Calculated properties

Compound, Symmetry, Theory, Remark, Result, experiment
pyrochlore Cd2Ru2O7, -, DFT (r2SCAN), -, heat capacity Cv at 50 K 42 J/(mol K); heat capacity Cv at 100 K 99 J/(mol K); heat capacity Cv at 200 K 177 J/(mol K); heat capacity Cv at 298 K 217 J/(mol K); heat capacity Cv at 600 K 256 J/(mol K); heat capacity Cv at 1000 K 267 J/(mol K), -
CaY2, P-3m1, DFT (r2SCAN), -, energy above the hull (EAH) 74 meV per atom; atomisation energy per atom 3.37 eV atom⁻¹; density of states at the Fermi energy 0.60 per eV per atom; unrenormalised electronic heat capacity coefficient 4.26 mJ/(mol K²); density 3.34 g/cc, -
Co2Ni3Pt4, C2/m, DFT (r2SCAN), -, energy above the hull (EAH) 47 meV per atom; atomisation energy per atom 5.21 eV atom⁻¹; density of states at the Fermi energy 0.76 per eV per atom; unrenormalised electronic heat capacity coefficient 16.11 mJ/(mol K²); density 15.18 g/cc; spin-orbit-corrected formation energy per atom -0.077 eV atom⁻¹, -
Pd3Pt, Cmmm, DFT (r2SCAN), -, energy above the hull (EAH) 0.0 meV per atom; atomisation energy per atom 4.52 eV atom⁻¹; density of states at the Fermi energy 1.46 per eV per atom; unrenormalised electronic heat capacity coefficient 13.72 mJ/(mol K²); density 14.21 g/cc; spin-orbit-corrected formation energy per atom -0.030 eV atom⁻¹, -
ScPdSi, P63/mmc, PBEsol+DMFT, -, Sommerfeld parameter γ 2.889 mJ/(mol K²), "ScPdSi (Pnma): Sommerfeld coefficient = 4.89 mJ/(mol K²) (from 1.9 to 6 K, from the heat capacity, on a polycrystal)"
a-Zn0.74Si0.14In0.12O1.2, -, r²SCAN+rVV10, a learned potential made the glass, vibrational entropy S_vib at 300 K 2.62 k_B per atom; energy of zero-point motion 66.3 meV per atom, -
Fe2Ru9Zn, P4/mmm, PBEsol+DMFT, -, Sommerfeld parameter γ 51.22 mJ/(mol K²), -
BaRu2O6, P-31m, PBEsol+DMFT, -, Sommerfeld parameter γ 10.728 mJ/(mol K²), -
ZrAg5, C2/m, DFT (r2SCAN), -, energy above the hull (EAH) 57 meV per atom; atomisation energy per atom 3.32 eV atom⁻¹; density of states at the Fermi energy 0.46 per eV per atom; unrenormalised electronic heat capacity coefficient 6.54 mJ/(mol K²); density 9.67 g/cc, -
Y3Pd3Cu2, Cmcm, DFT (r2SCAN), -, energy above the hull (EAH) 50 meV per atom; atomisation energy per atom 4.71 eV atom⁻¹; density of states at the Fermi energy 0.52 per eV per atom; unrenormalised electronic heat capacity coefficient 9.92 mJ/(mol K²); density 7.55 g/cc, -
LaMnIrP2, F222, PBEsol+DMFT, -, Sommerfeld parameter γ 8.925 mJ/(mol K²), -
ScTi2, Cmcm, DFT (r2SCAN), -, energy above the hull (EAH) 60 meV per atom; atomisation energy per atom 4.41 eV atom⁻¹; density of states at the Fermi energy 0.38 per eV per atom; unrenormalised electronic heat capacity coefficient 2.70 mJ/(mol K²); density 3.94 g/cc, -
La4NiPd3, Pmm2, DFT (r2SCAN), -, energy above the hull (EAH) 10 meV per atom; atomisation energy per atom 4.77 eV atom⁻¹; density of states at the Fermi energy 0.70 per eV per atom; unrenormalised electronic heat capacity coefficient 13.28 mJ/(mol K²); density 7.78 g/cc, -
a-Si0.9B0.1O1.95, -, r²SCAN+rVV10, a learned potential made the glass, vibrational entropy S_vib at 300 K 1.66 k_B per atom; energy of zero-point motion 107 meV per atom, -
Li8PtO6, R-3, DFT (r2SCAN), -, vibrational contribution to the entropy at 50 K 6 J/(mol K); vibrational contribution to the entropy at 100 K 33 J/(mol K); vibrational contribution to the entropy at 200 K 120 J/(mol K); vibrational contribution to the entropy at 298 K 212 J/(mol K); vibrational contribution to the entropy at 600 K 428 J/(mol K); vibrational contribution to the entropy at 1000 K 608 J/(mol K), -
Tutton salt Tl2Mg(SeO4)2·6H2O, -, DFT (r2SCAN), -, vibrational contribution to the entropy at 50 K 99 J/(mol K); vibrational contribution to the entropy at 100 K 220 J/(mol K); vibrational contribution to the entropy at 200 K 415 J/(mol K); vibrational contribution to the entropy at 298 K 574 J/(mol K); vibrational contribution to the entropy at 600 K 933 J/(mol K); vibrational contribution to the entropy at 1000 K 1243 J/(mol K), -